Simulation summary

When Cu7Mn11O24 (No. 1) is calculated with r²SCAN, the enthalpy of formation is -1.65 eV/atom.
We ran r²SCAN on a (001)-oriented surface of Re2Al (No. 139) and found that its work function is 4.15 eV.
When TiRhGa (No. 194) is calculated with r²SCAN, the Fermi-level DOS projected onto Ti 3d orbitals (per eV per Ti atom) is 0.55, the Fermi-level DOS projected onto Rh 4d orbitals (per eV per Rh atom) is 0.29, the Fermi-level DOS projected onto Ga 4s orbitals (per eV per Ga atom) is 0.010 and the Fermi-level DOS projected onto Ga 4p orbitals (per eV per Ga atom) is 0.14.
We ran HSE06 on AgInAl2O4 (No. 187) (remark: doubtful: it includes the strain energy of another functional's geometry) and found that its enthalpy of formation is -2.16 eV/atom.
When Fd-3m MgCu2(110) on F-43m SiGe(110) is calculated with r2SCAN+rVV10 with HSE06 band edges (remark: this method failed a lab check: a barrier's change between two metals on one substrate), the n-type Schottky barrier is 0.68 eV and the p-type Schottky barrier is 0.33 eV.
When F-43m SiGe(110) on F-43m AlP(110) is calculated with r2SCAN+rVV10 with dielectric-dependent hybrid r2SCAN band edges (remark: not checked against measurements), the VBO (film − the substrate) is 1.74 eV.
We ran LDA on Li5NBr2 (Immm) (remark: without LO-TO splitting) and found that its highest-frequency Γ mode without LO–TO splitting is 697 1/cm.
When C13H17NO4 (No. 2) is calculated with r2SCAN+rVV10, the ⟨q_Bader⟩(C) is 0.34 e, the ⟨q_Bader⟩(H) is 0.10 e, the ⟨q_Bader⟩(O) is -1.23 e and the ⟨q_Bader⟩(N) is -1.28 e.
When ordered AgInSe1.25S0.75 (No. 1) is calculated with HSE06, the calculated Eg^dir is 1.338 eV.
We ran r2SCAN+rVV10 on K3La3USe8 (No. 166) and found that its K 3p electron count per atom (filled states) is 6.0, its barycentre of the filled part of the K 3p band referenced to the valence band edge Ev is -13.73 eV, its La 5d electron count per atom (filled states) is 1.7, its La 4f electron count per atom (filled states) is 0.2, its barycentre of the filled part of the La 4f band referenced to the valence band edge Ev is -1.59 eV and its U 6d electron count per atom (filled states) is 2.3.
We ran r2SCAN+rVV10 on Y3Al5O12 (110) grown on PbS (110) and found that its shortest film–substrate distance is 2.18 Å.
When C3H8INO2 (No. 14) is calculated with HSE06, the calculated energy band gap is 5.01 eV.
When ordered Cd2BeS0.5Te2.5 (No. 156) is calculated with r²SCAN, the enthalpy of formation is -0.43 eV/atom.
When N substituting for S in La4Bi2S9 (No. 62) (crystallographic site 4c, frac. coords. [0.44, 0.25, 0.21]) is calculated with r2SCAN+rVV10 with HSE06 band edges, the (+1/-1) defect level above the top of the valence band is 0.58 eV and the (+1/-1) defect level below the bottom of the conduction band is 1.12 eV.
We ran r2SCAN + SOC on holes in the valence band of ScTiTaO6 (No. 102) and found that its Seebeck coefficient (1e+18 cm⁻³ doping, 900 K) is 725 μV/K, its Seebeck coefficient (1e+19 cm⁻³ doping, 900 K) is 526 μV/K, its Seebeck coefficient (1e+20 cm⁻³ doping, 900 K) is 330 μV/K and its Seebeck coefficient (1e+21 cm⁻³ doping, 900 K) is 148 μV/K.
We ran r²SCAN on Fe3Co4Ge2 (No. 164) and found that its atomic volume is 11.6 Å³ per atom.
Experiment gives MgTe (P63mc) at ambient pressure a volume of 32.42 Å³/atom (diffraction). We ran HSE06 on wurtzite MgTe (pressurized to 1 GPa) and found that its atomic volume is 32.8 Å³ per atom.
We ran r2SCAN+rVV10 on Ni3Sn4 (100) grown on Pr (0001) and found that its ideal work of separation (W_sep) is 2.85 J/m2, its shortest film–substrate distance is 2.54 Å and its Φ(film) − Φ(substrate) is 0.846 eV.
When MgCd2Te3 (No. 9) is calculated with r2SCAN + SOC, the intrinsic Seebeck coefficient along the direction of highest electrical conductivity at 900 K is -567 μV/K, the undoped Seebeck coefficient along the second-best conducting direction at 900 K is -558 μV/K and the undoped Seebeck coefficient along the third-best conducting direction at 900 K is -570 μV/K.
When Cu2ZnHfS4 (No. 121) is calculated with r²SCAN (remark: doubtful), the CBM effective mass is 0.68 m0.
We ran r²SCAN on LaMgZnIn2 (I-4m2) and found that its La 5d electron count per atom (filled states) is 2.2, its occupied La 5d band center relative to the Fermi level is -1.82 eV, its La 4f electron count per atom (filled states) is 0.1, its occupied La 4f band center relative to the Fermi level is -1.21 eV, its Zn 3d electron count per atom (filled states) is 10 and its occupied Zn 3d band center relative to the Fermi level is -7.38 eV.
We ran r²SCAN on Cu3Ga (P63/mmc) and found that its mean linear thermal expansion coefficient at 300 K within the full quasi-harmonic approximation (r2SCAN) is 18.9 ppm/°C and its fraction of the positive contribution to thermal expansion canceled by modes with negative Grüneisen parameters at 300 K (r2SCAN) is 0.00 %.
We ran PBEsol on ordered GeS0.375Se0.5Te0.125 (No. 160) (remark: doubtful: it relaxed to a cell whose proportions differ from the given one's by over 8%) and found that its lowest ω_opt(Γ) (< 0 if imaginary) is 30.58 1/cm, its average lattice thermal conductivity at 300 K is 1.348 W/(m K), its phonon thermal conductivity κph in the plane normal to c at 300 K is 1.492 W/(m K), its lattice thermal conductivity κL along c at 300 K is 1.061 W/(m K) and its average lattice thermal conductivity of the isotopically pure crystal at 300 K is 1.355 W/(m K).
We ran r2SCAN+rVV10 on Nd2O2Se (01-11) grown on CsH (100) and found that its ideal work of separation (W_sep) is 0.35 J/m2, its shortest film–substrate distance is 2.46 Å and its interface dipole is 1.68 eV.